Measured properties

| formula | unit cell volume [Å³], lab-measured |
|---|---|
| Eu2SiN3 (Cmce, Z = 8, 200 K, diffraction) | 669.1 |
| Nb2SnC (P63/mmc, Z = 2, 293 K, powder X-ray diffraction) | 125.7 |